Computed values

LuOI [P4/nmm]; r2SCAN; electronic permittivity by r2SCAN 4.13
Rb₂SnO₂F₂ [#139]; r²SCAN+rVV10; formation energy -2.43 eV per atom
TiVC₂ [#123], in the TiNbC₂ lattice; PBEsol; mean distance to the nearest neighbour 2.182 Å; mean distance from the V site to its 6 nearest neighbours 2.189 Å
Rb₂LiAs₇ [#146]; HSEsol; net magnetic moment 0.00 μB per atom
Sc₃Pd₄Ge₄ [#71]; r2SCAN; density 7.51 g/cm³; cohesive energy 4.86 eV/atom; states at Fermi level 0.551 per eV per atom
gamma-titanium aluminide [#123]; LDA; lowest optical phonon at the zone centre (negative if imaginary) 271.8 cm⁻¹
RbTaWO₆ [#76]; r2SCAN; density 6.49 g/cm³; cohesive energy 6.45 eV/atom
Mg₂VF₆ [#136]; r2SCAN (remark: the magnetic order is undecided); net magnetic moment 0.33 μB per atom
Na2MnSiO4 [Pc]; r²SCAN+U; density 3.06 g/cm³; energy above competing phases -14 meV/atom
K₃CuS₂ [#167]; HSEsol; net magnetic moment 0.00 μB per atom
MoZrN₂ [#129]; SevenNet-0 (machine-learned potential); bulk modulus 241 GPa
TaPtTe5 [Cmcm]; r²SCAN+rVV10; density 8.52 g/cm³; energy above competing phases -9 meV/atom; cohesive energy 4.24 eV/atom; states at Fermi level 0.20 per eV per atom
BiInTe₃ [#11]; r²SCAN+rVV10; calculated least direct gap 0.36 eV
post-perovskite sodium zinc fluoride [#63]; HSE06; formation energy -2.64 eV per atom [experiment: NaZnF3 (Pnma): formation enthalpy = -1344 kJ/mol (powder, 298 K, solution calorimetry in nitric acid)]
AlSb [F-43m], +1% biaxial strain in the (001) plane; PBEsol; bulk modulus 52 GPa [experiment: unstrained AlSb (4-coordinated, F-43m): bulk modulus = 57.3 GPa]
Li2P2S6 [C2/m], (110) surface; HSE06, with the vacuum from r²SCAN+rVV10; surface ionisation energy by HSE06 at the most stable face 6.91 eV; surface electron affinity by HSE06 4.06 eV
rock-salt cadmium sulphide; r2SCAN; formation energy -0.73 eV per atom [experiment: CdS (hexagonal, P63mc): formation enthalpy = -149.4 kJ/mol (298 K)]
GaN (gallium(III) nitride), uniaxial [0001] strain of -3%; PET-OMat-S (machine-learned potential); volume 11.5 Å³ per atom [experiment: unstrained GaN (P63mc): volume = 11.52 Å³/atom (diffraction)]
ZnTe (zinc telluride), uniaxial [111] strain of +2%; vdW-DF-C09; hole mass (harmonic mean over directions) 0.182 m_e; energy relative to the unstrained cell 2.589 meV/atom; uniaxial stress, positive in tension 1.393 GPa [experiment: unstrained ZnTe (zincblende, F-43m): hole mass = 0.68 m_e (300 K)]
Mo3Au [Fm-3m]; PBE (remark: doubtful: the cell and its end members may not have kept one structure); energy of mixing from Mo and Au in the Im-3m structure 424.8 meV/atom
AuCuSn2 [P-3m1]; r2SCAN; lowest optical phonon at the zone centre (negative if imaginary) 80.71 cm⁻¹
NbSe₂ (niobium diselenide) [#194], freestanding sheet, 1 layer thick; r²SCAN+rVV10; cleavage energy 0.38 J/m²
rock-salt NaCl [Fm-3m]; PBEsol; mean electron effective mass 0.39 electron masses
delafossite CuCoO₂ [#166]; r²SCAN+U; net magnetic moment 0.00 μB per atom